Calculated properties

monoclinic dieuropium trioxide | r2SCAN meta-GGA | bulk elastic modulus 122 GPa [experimental value: bulk modulus 140 GPa (powder, pressure-volume equation of state)]